Calculated properties

| compound | symmetry | case | functional | remark | result | expt. |
|---|---|---|---|---|---|---|
| Ru3AuAl4 | Pmmm | - | DFT-r2SCAN | - | absorption of a small sphere in water (400 to 700 nm) 15 μm²/μm³; absorption of a small sphere in water (700 to 1350 nm) 8.6 μm²/μm³ | - |
| HfNb2C3 | C2/m | - | DFT-r2SCAN | - | bulk modulus 291 GPa | - |
| Bi2SnTe4 | R-3m | (10-17) slab, top layer Te, then Bi2SnTe2, from the bulk band edges | r²SCAN+rVV10 | - | surface ionization energy 4.74 eV | - |
| ZnInGeAs3 | Cm | -1.5% biaxial strain in the (001) plane | DFT-PBEsol | - | theoretical band gap 0.00 eV | - |
| AlB2-type YSi2 | - | -1% [0001] uniaxial strain | DFT-PBEsol | - | volume 18.5 Å³ per atom | unstrained YSi2 (P6/mmm): volume = 17.53 Å³/atom (diffraction) |
| ordered Hf0.5Zr0.5O2 | Pc | nearest-neighbor Al(Hf)–Sc(Hf) pair, long-range-ordered alloy | DFT-r2SCAN | - | binding energy (positive if they attract) (Al_Hf(-1) + Sc_Hf(-1) → Al_Hf–Sc_Hf(-2)) -0.09 eV | - |
| C24H38N8O8 | P-1 | - | r²SCAN+rVV10 | - | volume 8.8 Å³ per atom | - |
| β-In0.25Ga1.75O3/β-Al1.25Ga0.75O3 on β-Al0.25Ga1.75O3(−201) | - | - | a dielectric-dependent hybrid with spin–orbit coupling | this method failed a lab check: barrier for holes | hole barrier from the first layer into the second 0.455 eV | - |
| film of NiSb(0001) [P6_3/mmc] on TaRu(111) [P4/mmm] | - | - | r²SCAN+rVV10 | - | shortest distance across 2.49 Å; contact potential -0.0802 eV | - |
| atokite (Pd3Sn) | - | +2.4% (001) biaxial strain | DFT-PBEsol | - | volume 16.0 Å³ per atom | unstrained Pd3Sn (Pm-3m): volume = 15.61 Å³/atom (diffraction) |
| Sr3LaBi3 | P2_13 | - | r²SCAN+rVV10 | - | formation energy -1.20 eV per atom | - |
| quartz (SiO2) | P3_221 | nearest-neighbor B(Si)–Cu(i) pair | DFT-HSE06 | the host may rearrange around B_Si–Cu_i(-2) | net spin moment (charge -2) 0 μB | - |